Calculated properties

Within r2SCAN+U, monoclinic TiWO4 (P2/m) (remark: One compound that might be among its lowest competing phases, W8O21 (from the Materials Project, space group Pbam, with 116 atoms in its primitive cell), went uncalculated, so the energy above the hull may be too low) is found to have a formation energy relative to the convex hull of 13 meV atom⁻¹.
rhombohedral YSbSe3 (R-3) was studied in r2SCAN+rVV10, where its formation energy relative to the convex hull equals 94 meV atom⁻¹, its atomisation energy per atom equals 4.20 eV per atom, its density ρ equals 5.16 g/cm³ and its ΔH_f (incl. SOC) equals -1.140 eV per atom.
Within r²SCAN, monoclinic Sr3Pt2O6 (C2/c) is found to have a formation energy relative to the convex hull of 0.0 meV atom⁻¹, an atomisation energy per atom of 5.12 eV per atom, a density ρ of 7.83 g/cm³ and a ΔH_f (incl. SOC) of -2.055 eV per atom.
Ag2CrO2(PO4) (C2/m) was studied in r²SCAN, where its formation energy relative to the convex hull equals 53 meV atom⁻¹, its atomisation energy per atom equals 4.53 eV per atom and its density ρ equals 5.37 g/cm³.
Within r²SCAN, cubic SiN2 (Pa-3) is found to have a formation energy relative to the convex hull of 375 meV atom⁻¹, an atomisation energy per atom of 5.37 eV per atom and a density ρ of 4.26 g/cm³.
Within r²SCAN, Na4Ag2BiAs (Amm2) is found to have a formation energy relative to the convex hull of 10 meV atom⁻¹, an atomisation energy per atom of 2.31 eV per atom, a density ρ of 4.90 g/cm³ and a ΔH_f (incl. SOC) of -0.401 eV per atom.
Within r²SCAN, Ge7Si9 (P1) is found to have a formation energy relative to the convex hull of 9 meV atom⁻¹, an atomisation energy per atom of 4.31 eV per atom and a density ρ of 3.73 g/cm³.
Within r²SCAN, Nd4N2Se3 (C2/c) (remark: 4f levels left out) is found to have a formation energy relative to the convex hull of 0.0 meV atom⁻¹ and a density ρ of 6.43 g/cm³.
monoclinic Cs2RbK3H6 (C2/m) was studied in r2SCAN+rVV10, where its formation energy relative to the convex hull equals 17 meV atom⁻¹, its atomisation energy per atom equals 1.88 eV per atom and its density ρ equals 2.56 g/cm³.
BaAl2Ge2O8 (C2/c) was studied in r²SCAN, where its formation energy relative to the convex hull equals 8 meV atom⁻¹, its atomisation energy per atom equals 5.74 eV per atom and its density ρ equals 3.89 g/cm³.
tetragonal Rb3BeH5 (I4/mcm) was studied in r²SCAN, where its formation energy relative to the convex hull equals 8 meV atom⁻¹, its atomisation energy per atom equals 2.31 eV per atom and its density ρ equals 2.72 g/cm³.
Within r2SCAN+rVV10, orthorhombic PuSBr (Pmmn) is found to have a formation energy relative to the convex hull of 51 meV atom⁻¹, an atomisation energy per atom of 4.76 eV per atom, a density ρ of 6.56 g/cm³ and a ΔH_f (incl. SOC) of -1.966 eV per atom.
Within r2SCAN+rVV10, tetragonal RbTlIn2Br8 (I-4) is found to have a formation energy relative to the convex hull of 23 meV atom⁻¹, an atomisation energy per atom of 2.86 eV per atom, a density ρ of 4.51 g/cm³ and a ΔH_f (incl. SOC) of -1.144 eV per atom.
Within r²SCAN, monoclinic K3BrF6 (P21/c) is found to have a formation energy relative to the convex hull of 46 meV atom⁻¹, an atomisation energy per atom of 3.09 eV per atom and a density ρ of 2.70 g/cm³.
Within r2SCAN+U+rVV10, rhombohedral Na3Tl3VBr8 (R-3m) is found to have a formation energy relative to the convex hull of 42 meV atom⁻¹, a density ρ of 4.85 g/cm³ and a ΔH_f (incl. SOC) of -1.269 eV per atom.
Ca2U2O7 (P-1) was studied in r2SCAN+U, where its formation energy relative to the convex hull equals 0.0 meV atom⁻¹ and its density ρ equals 6.90 g/cm³.
triclinic C12H24Ba2Cl2N4NiO18 (P-1) was studied in r2SCAN+U+rVV10, where its formation energy relative to the convex hull equals 126 meV atom⁻¹ and its density ρ equals 2.29 g/cm³.
orthorhombic BaHfF6 (barium hexafluorohafnate) (Cmme) was studied in r²SCAN, where its formation energy relative to the convex hull equals 9 meV atom⁻¹, its atomisation energy per atom equals 5.89 eV per atom, its density ρ equals 6.01 g/cm³ and its ΔH_f (incl. SOC) equals -4.180 eV per atom.
red-phase sodium cobalt phosphate was studied in r2SCAN+U, where its formation energy relative to the convex hull equals 0.0 meV atom⁻¹ and its density ρ equals 3.71 g/cm³.
Within r²SCAN, trigonal TlMnRuO6 (P312) is found to have a formation energy relative to the convex hull of 0.0 meV atom⁻¹, an atomisation energy per atom of 4.50 eV per atom, a density ρ of 7.28 g/cm³ and a ΔH_f (incl. SOC) of -1.303 eV per atom.
monoclinic Rb2YAcS4 (P2/m) was studied in r2SCAN+rVV10, where its formation energy relative to the convex hull equals 26 meV atom⁻¹, its atomisation energy per atom equals 4.93 eV per atom, its density ρ equals 4.29 g/cm³ and its ΔH_f (incl. SOC) equals -2.156 eV per atom.
Within r2SCAN+U, rhombohedral CaCrF6 (R-3) is found to have a formation energy relative to the convex hull of 0.0 meV atom⁻¹ and a density ρ of 2.99 g/cm³.
Within r²SCAN, rhombohedral La3Mg2Sb3O14 (R-3m) is found to have a formation energy relative to the convex hull of 7 meV atom⁻¹, an atomisation energy per atom of 5.52 eV per atom, a density ρ of 6.08 g/cm³ and a ΔH_f (incl. SOC) of -2.670 eV per atom.
Within r²SCAN, hexagonal Nd3NiGaSe7 (P63) (remark: 4f levels left out) is found to have a formation energy relative to the convex hull of 0.0 meV atom⁻¹, a density ρ of 6.21 g/cm³ and a total magnetization excluding 4f moments of 0.00 μB per formula unit.
Within r2SCAN+U, orthorhombic UOCl2 (Pbam) is found to have a formation energy relative to the convex hull of 0.0 meV atom⁻¹ and a density ρ of 5.85 g/cm³.
Within r²SCAN, CdTh2N2Se2 (P42/nmc) is found to have a formation energy relative to the convex hull of 17 meV atom⁻¹, an atomisation energy per atom of 5.72 eV per atom, a density ρ of 8.14 g/cm³ and a ΔH_f (incl. SOC) of -1.771 eV per atom.
TlSr2AtO6 (R3) was studied in r²SCAN, where its formation energy relative to the convex hull equals 0.0 meV atom⁻¹, its density ρ equals 7.33 g/cm³ and its ΔH_f (incl. SOC) equals -1.586 eV per atom.
tetragonal tungsten trioxide (P4/nmm) was studied in r²SCAN, where its formation energy relative to the convex hull equals 10 meV atom⁻¹, its atomisation energy per atom equals 6.43 eV per atom, its density ρ equals 6.90 g/cm³ and its ΔH_f (incl. SOC) equals -2.288 eV per atom. In experiments on WO3 (P21/c), the cohesive energy is 2439.8 kJ/mol (enthalpy of atomisation at 298.15 K) and the density is 7.16 g/cm³ (crystalline, approximate). In experiments on WO3 (yellow, P21/c), the formation enthalpy is -200.8 kcal/mol (298 K).
monoclinic LiFeGe2O6 (C2/c) was studied in r2SCAN+U, where its formation energy relative to the convex hull equals 13 meV atom⁻¹ and its density ρ equals 4.63 g/cm³.
Within r2SCAN+U+rVV10, monoclinic Cs2Fe2Br7 (Cm) is found to have a formation energy relative to the convex hull of 87 meV atom⁻¹ and a density ρ of 3.72 g/cm³.
Th(NO3)2(OH)2·2H2O (C2/c) was studied in r2SCAN+rVV10, where its formation energy relative to the convex hull equals 0.0 meV atom⁻¹, its atomisation energy per atom equals 4.39 eV per atom, its density ρ equals 3.97 g/cm³ and its ΔH_f (incl. SOC) equals -1.319 eV per atom.
Within r2SCAN+rVV10, rhombohedral TlScSeS (R3m) is found to have a formation energy relative to the convex hull of 20 meV atom⁻¹, an atomisation energy per atom of 4.60 eV per atom, a density ρ of 6.15 g/cm³ and a ΔH_f (incl. SOC) of -1.475 eV per atom.